Xenon
First ionisation energy: 12.13 eV

Lithium
First ionisation energy: 5.39 eV